Calculated properties

compound	space group	theory	result	expt.
I4 O12 Sn1	#2	r2SCAN+rVV10	shear modulus 19.9 GPa; Young modulus 51.6 GPa; Poisson's ratio σ 0.30; calculated density 5.21 g cm⁻³; incompressibility K 40.6 GPa; universal anisotropy index (5G_V/GR + KV/KR − 6) 4.5	-
CaLa2Pt9	R-3m	r²SCAN	shear modulus 52.1 GPa; Young modulus 142 GPa; Poisson's ratio σ 0.36; calculated density 15 g cm⁻³; incompressibility K 166 GPa; universal anisotropy index (5G_V/GR + KV/KR − 6) 0.48	-
Co1 Pd2	#12	r²SCAN	shear modulus 57.3 GPa; Young modulus 155 GPa; Poisson's ratio σ 0.35; calculated density 10.9 g cm⁻³; incompressibility K 176 GPa; universal anisotropy index (5G_V/GR + KV/KR − 6) 0.69	-
BaSiP2	I-42d	r²SCAN	shear modulus 32 GPa; Young modulus 80 GPa	-
ordered Hg0.25Cd0.75Te	#121	r2SCAN+rVV10	shear modulus 14 GPa; Young modulus 37 GPa	-
Ba2 Cu3 F14 Mg1	#2	r²SCAN	shear modulus 26.7 GPa; Young modulus 71.0 GPa; Poisson's ratio σ 0.33; calculated density 4.96 g cm⁻³; incompressibility K 66.1 GPa; universal anisotropy index (5G_V/GR + KV/KR − 6) 1.0	-
Ba1 Ni2 Sn1	#59	r²SCAN	shear modulus 21.3 GPa; Young modulus 56.8 GPa; Poisson's ratio σ 0.33; calculated density 6.67 g cm⁻³; incompressibility K 55.6 GPa; universal anisotropy index (5G_V/GR + KV/KR − 6) 1.4	-
Ni1 V7	#139	r²SCAN	shear modulus 61.6 GPa; Young modulus 167 GPa; Poisson's ratio σ 0.36; calculated density 6.72 g cm⁻³; incompressibility K 194 GPa; universal anisotropy index (5G_V/GR + KV/KR − 6) 0.28	-
Al2 Zn3	#166	r²SCAN	shear modulus 36 GPa; Young modulus 94 GPa	-
Au4 La1 Sc1	#123	r²SCAN	shear modulus 33.1 GPa; Young modulus 89.7 GPa; Poisson's ratio σ 0.35; calculated density 12.8 g cm⁻³; incompressibility K 101 GPa; universal anisotropy index (5G_V/GR + KV/KR − 6) 0.63	-
Pd1 Pt1 Sn1 Sr1	#160	r²SCAN	shear modulus 28.8 GPa; Young modulus 75.6 GPa; Poisson's ratio σ 0.31; calculated density 8.78 g cm⁻³; incompressibility K 61.7 GPa; universal anisotropy index (5G_V/GR + KV/KR − 6) 1.4	-
Hf1 In3 Zr2	#65	r²SCAN	shear modulus 57.0 GPa; Young modulus 144 GPa; Poisson's ratio σ 0.27; calculated density 8.98 g cm⁻³; incompressibility K 103 GPa; universal anisotropy index (5G_V/GR + KV/KR − 6) 0.73	-
Mn1 Ni4	#87	r²SCAN	shear modulus 90 GPa; Young modulus 234 GPa	Mn1 Ni4 (alloy, Fm-3m): Young's modulus = 191 GPa (nanoindentation)
P5 S1 Y6	#12	r²SCAN	shear modulus 65.9 GPa; Young modulus 160 GPa; Poisson's ratio σ 0.21; calculated density 4.41 g cm⁻³; incompressibility K 92.0 GPa; universal anisotropy index (5G_V/GR + KV/KR − 6) 0.38	-
Cu2 O1 Ti4	#227	r²SCAN	shear modulus 88 GPa; Young modulus 224 GPa	-
Cd3Al2Ge3O12 garnet	-	r²SCAN	shear modulus 81 GPa; Young modulus 209 GPa	-